Within r²SCAN+U, CuCrO₂ (P6₃/mmc, No. 194) is found to have an isochoric heat capacity (50 K) of 12.4 J/(mol K), an isochoric heat capacity (100 K) of 29.2 J/(mol K), an isochoric heat capacity (200 K) of 56.8 J/(mol K), an isochoric heat capacity (298 K) of 74.0 J/(mol K), an isochoric heat capacity (600 K) of 91.6 J/(mol K) and an isochoric heat capacity (1000 K) of 96.8 J/(mol K). Measurements on CuCrO2 (R-3m) find a heat capacity of 76.52 J/(mol K) (powder, 298.15 K, DSC and drop calorimetry).
Within r²SCAN+U, AlVO₃ (P-1, No. 2) is found to have an isochoric heat capacity (50 K) of 3.5 J/(mol K), an isochoric heat capacity (100 K) of 20.5 J/(mol K), an isochoric heat capacity (200 K) of 61.5 J/(mol K), an isochoric heat capacity (298 K) of 86.5 J/(mol K), an isochoric heat capacity (600 K) of 113.0 J/(mol K) and an isochoric heat capacity (1000 K) of 120.0 J/(mol K).
BaW₂TeO₉ (P2₁, No. 4) was studied in DFT-r2SCAN, where its isochoric heat capacity (50 K) equals 60 J/(mol K), its isochoric heat capacity (100 K) equals 121 J/(mol K), its isochoric heat capacity (200 K) equals 199 J/(mol K), its isochoric heat capacity (298 K) equals 243 J/(mol K), its isochoric heat capacity (600 K) equals 296 J/(mol K) and its isochoric heat capacity (1000 K) equals 313 J/(mol K).
Within DFT-r2SCAN, NiCrTiS₄ (Imma, No. 74) is found to have an isochoric heat capacity (50 K) of 26.6 J/(mol K), an isochoric heat capacity (100 K) of 78.4 J/(mol K), an isochoric heat capacity (200 K) of 135.1 J/(mol K), an isochoric heat capacity (298 K) of 154.7 J/(mol K), an isochoric heat capacity (600 K) of 169.4 J/(mol K) and an isochoric heat capacity (1000 K) of 172.9 J/(mol K).
Within r²SCAN+U, BiCoIrO₆ (P4₂nm, No. 102) is found to have an isochoric heat capacity (50 K) of 26.1 J/(mol K), an isochoric heat capacity (100 K) of 71.1 J/(mol K), an isochoric heat capacity (200 K) of 136.8 J/(mol K), an isochoric heat capacity (298 K) of 172.8 J/(mol K), an isochoric heat capacity (600 K) of 208.8 J/(mol K) and an isochoric heat capacity (1000 K) of 218.7 J/(mol K).
Li4UO5 (I4/m) was studied in DFT-r2SCAN, where its isochoric heat capacity (50 K) equals 21 J/(mol K), its isochoric heat capacity (100 K) equals 76 J/(mol K), its isochoric heat capacity (200 K) equals 158 J/(mol K), its isochoric heat capacity (298 K) equals 197 J/(mol K), its isochoric heat capacity (600 K) equals 234 J/(mol K) and its isochoric heat capacity (1000 K) equals 244 J/(mol K).
Ni₂GaO₂(BO₃) (Pbam, No. 55) was studied in r²SCAN+U, where its isochoric heat capacity (50 K) equals 12.6 J/(mol K), its isochoric heat capacity (100 K) equals 51.3 J/(mol K), its isochoric heat capacity (200 K) equals 117.0 J/(mol K), its isochoric heat capacity (298 K) equals 153.9 J/(mol K), its isochoric heat capacity (600 K) equals 198.0 J/(mol K) and its isochoric heat capacity (1000 K) equals 214.2 J/(mol K).
Ag₂Cr₂O₇ (C2/m, No. 12) was studied in DFT-r2SCAN, where its isochoric heat capacity (50 K) equals 70 J/(mol K), its isochoric heat capacity (100 K) equals 121 J/(mol K), its isochoric heat capacity (200 K) equals 178 J/(mol K), its isochoric heat capacity (298 K) equals 209 J/(mol K), its isochoric heat capacity (600 K) equals 250 J/(mol K) and its isochoric heat capacity (1000 K) equals 265 J/(mol K).
K₂TlBr₃ (Immm, No. 71) was studied in r²SCAN+rVV10, where its isochoric heat capacity (50 K) equals 95.4 J/(mol K), its isochoric heat capacity (100 K) equals 131.4 J/(mol K), its isochoric heat capacity (200 K) equals 144.6 J/(mol K), its isochoric heat capacity (298 K) equals 147.6 J/(mol K), its isochoric heat capacity (600 K) equals 148.8 J/(mol K) and its isochoric heat capacity (1000 K) equals 149.4 J/(mol K).
TlSrPS₄ (Pnma, No. 62) was studied in r²SCAN+rVV10, where its isochoric heat capacity (50 K) equals 62.3 J/(mol K), its isochoric heat capacity (100 K) equals 102.2 J/(mol K), its isochoric heat capacity (200 K) equals 139.3 J/(mol K), its isochoric heat capacity (298 K) equals 154.7 J/(mol K), its isochoric heat capacity (600 K) equals 168.7 J/(mol K) and its isochoric heat capacity (1000 K) equals 172.2 J/(mol K).
Within DFT-r2SCAN, GaSb₃(PO₄)₆ (R3, No. 146) is found to have an isochoric heat capacity (50 K) of 71 J/(mol K), an isochoric heat capacity (100 K) of 204 J/(mol K), an isochoric heat capacity (200 K) of 411 J/(mol K), an isochoric heat capacity (298 K) of 537 J/(mol K), an isochoric heat capacity (600 K) of 724 J/(mol K) and an isochoric heat capacity (1000 K) of 796 J/(mol K).
Within DFT-r2SCAN, LaP₅ (P2₁/m, No. 11) is found to have an isochoric heat capacity (50 K) of 31.2 J/(mol K), an isochoric heat capacity (100 K) of 67.2 J/(mol K), an isochoric heat capacity (200 K) of 110.4 J/(mol K), an isochoric heat capacity (298 K) of 128.4 J/(mol K), an isochoric heat capacity (600 K) of 144.0 J/(mol K) and an isochoric heat capacity (1000 K) of 147.6 J/(mol K).
LBO (LiB₃O₅) was studied in DFT-r2SCAN, where its isochoric heat capacity (50 K) equals 9.9 J/(mol K), its isochoric heat capacity (100 K) equals 34.2 J/(mol K), its isochoric heat capacity (200 K) equals 80.1 J/(mol K), its isochoric heat capacity (298 K) equals 115.2 J/(mol K), its isochoric heat capacity (600 K) equals 176.4 J/(mol K) and its isochoric heat capacity (1000 K) equals 203.4 J/(mol K). Experimentally, it has a heat capacity of 126.5 J/(mol K) (single crystal, 298 K).
TeO3 (P6322) was studied in DFT-r2SCAN, where its isochoric heat capacity (50 K) equals 5.6 J/(mol K), its isochoric heat capacity (100 K) equals 22.4 J/(mol K), its isochoric heat capacity (200 K) equals 52.8 J/(mol K), its isochoric heat capacity (298 K) equals 70.8 J/(mol K), its isochoric heat capacity (600 K) equals 90.4 J/(mol K) and its isochoric heat capacity (1000 K) equals 96.4 J/(mol K).
Within DFT-r2SCAN, Hf2Si (I4/mcm) is found to have an isochoric heat capacity (50 K) of 20.1 J/(mol K), an isochoric heat capacity (100 K) of 43.5 J/(mol K), an isochoric heat capacity (200 K) of 62.7 J/(mol K), an isochoric heat capacity (298 K) of 68.7 J/(mol K), an isochoric heat capacity (600 K) of 73.2 J/(mol K) and an isochoric heat capacity (1000 K) of 74.1 J/(mol K).
Ag₃TaSe₄ (P-43m, No. 215) was studied in r²SCAN+rVV10, where its isochoric heat capacity (50 K) equals 84.8 J/(mol K), its isochoric heat capacity (100 K) equals 144.0 J/(mol K), its isochoric heat capacity (200 K) equals 181.6 J/(mol K), its isochoric heat capacity (298 K) equals 191.2 J/(mol K), its isochoric heat capacity (600 K) equals 197.6 J/(mol K) and its isochoric heat capacity (1000 K) equals 198.4 J/(mol K).
Within DFT-r2SCAN, RbPt₂S₃ (R-3m, No. 166) is found to have an isochoric heat capacity (50 K) of 46.8 J/(mol K), an isochoric heat capacity (100 K) of 81.6 J/(mol K), an isochoric heat capacity (200 K) of 121.2 J/(mol K), an isochoric heat capacity (298 K) of 135.6 J/(mol K), an isochoric heat capacity (600 K) of 145.8 J/(mol K) and an isochoric heat capacity (1000 K) of 148.2 J/(mol K).
C₄H₁₆B₂N₂ (P-1, No. 2) was studied in r²SCAN+rVV10, where its isochoric heat capacity (50 K) equals 38 J/(mol K), its isochoric heat capacity (100 K) equals 72 J/(mol K), its isochoric heat capacity (200 K) equals 130 J/(mol K), its isochoric heat capacity (298 K) equals 182 J/(mol K), its isochoric heat capacity (600 K) equals 326 J/(mol K) and its isochoric heat capacity (1000 K) equals 434 J/(mol K).
Ag2Mn(BO3)2 (R-3) was studied in r²SCAN+U, where its isochoric heat capacity (50 K) equals 40 J/(mol K), its isochoric heat capacity (100 K) equals 84 J/(mol K), its isochoric heat capacity (200 K) equals 146 J/(mol K), its isochoric heat capacity (298 K) equals 184 J/(mol K), its isochoric heat capacity (600 K) equals 238 J/(mol K) and its isochoric heat capacity (1000 K) equals 260 J/(mol K).
SnSeS (C2/m, No. 12) was studied in r²SCAN+rVV10, where its isochoric heat capacity (50 K) equals 21.3 J/(mol K), its isochoric heat capacity (100 K) equals 45.9 J/(mol K), its isochoric heat capacity (200 K) equals 64.8 J/(mol K), its isochoric heat capacity (298 K) equals 69.9 J/(mol K), its isochoric heat capacity (600 K) equals 73.5 J/(mol K) and its isochoric heat capacity (1000 K) equals 74.4 J/(mol K).
Within DFT-r2SCAN, IrSbS (Pca2₁, No. 29) is found to have an isochoric heat capacity (50 K) of 14.1 J/(mol K), an isochoric heat capacity (100 K) of 38.4 J/(mol K), an isochoric heat capacity (200 K) of 60.6 J/(mol K), an isochoric heat capacity (298 K) of 67.8 J/(mol K), an isochoric heat capacity (600 K) of 72.9 J/(mol K) and an isochoric heat capacity (1000 K) of 74.1 J/(mol K).
Within DFT-r2SCAN, ScMoO₄F (C2/m, No. 12) is found to have an isochoric heat capacity (50 K) of 28.0 J/(mol K), an isochoric heat capacity (100 K) of 63.7 J/(mol K), an isochoric heat capacity (200 K) of 109.2 J/(mol K), an isochoric heat capacity (298 K) of 132.3 J/(mol K), an isochoric heat capacity (600 K) of 159.6 J/(mol K) and an isochoric heat capacity (1000 K) of 168.7 J/(mol K).
Within DFT-r2SCAN, KZn₂(BO₃)Br₂ (R32, No. 155) is found to have an isochoric heat capacity (50 K) of 66.6 J/(mol K), an isochoric heat capacity (100 K) of 113.4 J/(mol K), an isochoric heat capacity (200 K) of 153.9 J/(mol K), an isochoric heat capacity (298 K) of 174.6 J/(mol K), an isochoric heat capacity (600 K) of 204.3 J/(mol K) and an isochoric heat capacity (1000 K) of 216.0 J/(mol K).
Within DFT-r2SCAN, CoNi3Si8 (Pm-3m) is found to have an isochoric heat capacity (50 K) of 20 J/(mol K), an isochoric heat capacity (100 K) of 90 J/(mol K), an isochoric heat capacity (200 K) of 204 J/(mol K), an isochoric heat capacity (298 K) of 250 J/(mol K), an isochoric heat capacity (600 K) of 286 J/(mol K) and an isochoric heat capacity (1000 K) of 294 J/(mol K).
Te3SeO8 (P-1) was studied in r²SCAN+rVV10, where its isochoric heat capacity (50 K) equals 53 J/(mol K), its isochoric heat capacity (100 K) equals 115 J/(mol K), its isochoric heat capacity (200 K) equals 192 J/(mol K), its isochoric heat capacity (298 K) equals 234 J/(mol K), its isochoric heat capacity (600 K) equals 278 J/(mol K) and its isochoric heat capacity (1000 K) equals 292 J/(mol K).
Within DFT-r2SCAN, HfZrO₄ (I4₁md, No. 109) is found to have an isochoric heat capacity (50 K) of 18.6 J/(mol K), an isochoric heat capacity (100 K) of 47.4 J/(mol K), an isochoric heat capacity (200 K) of 89.4 J/(mol K), an isochoric heat capacity (298 K) of 113.4 J/(mol K), an isochoric heat capacity (600 K) of 138.0 J/(mol K) and an isochoric heat capacity (1000 K) of 145.2 J/(mol K).
Nd₂O₂Te (I4/mmm, No. 139) was studied in DFT-r2SCAN, where its isochoric heat capacity (50 K) equals 36.5 J/(mol K), its isochoric heat capacity (100 K) equals 65.5 J/(mol K), its isochoric heat capacity (200 K) equals 95.5 J/(mol K), its isochoric heat capacity (298 K) equals 108.5 J/(mol K), its isochoric heat capacity (600 K) equals 120.0 J/(mol K) and its isochoric heat capacity (1000 K) equals 123.0 J/(mol K).
C15 NbCr₂ was studied in DFT-r2SCAN, where its isochoric heat capacity (50 K) equals 10.8 J/(mol K), its isochoric heat capacity (100 K) equals 37.2 J/(mol K), its isochoric heat capacity (200 K) equals 60.9 J/(mol K), its isochoric heat capacity (298 K) equals 68.1 J/(mol K), its isochoric heat capacity (600 K) equals 73.2 J/(mol K) and its isochoric heat capacity (1000 K) equals 74.1 J/(mol K). Experiment gives it a heat capacity of 17.45 cal/(mol K) (298 K).
SCl2 (P212121) was studied in r²SCAN+rVV10, where its isochoric heat capacity (50 K) equals 30.6 J/(mol K), its isochoric heat capacity (100 K) equals 48.0 J/(mol K), its isochoric heat capacity (200 K) equals 61.8 J/(mol K), its isochoric heat capacity (298 K) equals 67.5 J/(mol K), its isochoric heat capacity (600 K) equals 72.6 J/(mol K) and its isochoric heat capacity (1000 K) equals 74.1 J/(mol K).
SrZn(SeO₄)₂ (R-3, No. 148) was studied in DFT-r2SCAN, where its isochoric heat capacity (50 K) equals 54 J/(mol K), its isochoric heat capacity (100 K) equals 114 J/(mol K), its isochoric heat capacity (200 K) equals 184 J/(mol K), its isochoric heat capacity (298 K) equals 223 J/(mol K), its isochoric heat capacity (600 K) equals 272 J/(mol K) and its isochoric heat capacity (1000 K) equals 288 J/(mol K).
Sr₆CaZr(BO₃)₆ (R-3, No. 148) was studied in DFT-r2SCAN, where its isochoric heat capacity (50 K) equals 109 J/(mol K), its isochoric heat capacity (100 K) equals 272 J/(mol K), its isochoric heat capacity (200 K) equals 448 J/(mol K), its isochoric heat capacity (298 K) equals 547 J/(mol K), its isochoric heat capacity (600 K) equals 691 J/(mol K) and its isochoric heat capacity (1000 K) equals 752 J/(mol K).
Zn₂SnGeP₄ (I-4, No. 82) was studied in DFT-r2SCAN, where its isochoric heat capacity (50 K) equals 44.0 J/(mol K), its isochoric heat capacity (100 K) equals 95.2 J/(mol K), its isochoric heat capacity (200 K) equals 154.4 J/(mol K), its isochoric heat capacity (298 K) equals 176.8 J/(mol K), its isochoric heat capacity (600 K) equals 193.6 J/(mol K) and its isochoric heat capacity (1000 K) equals 197.6 J/(mol K).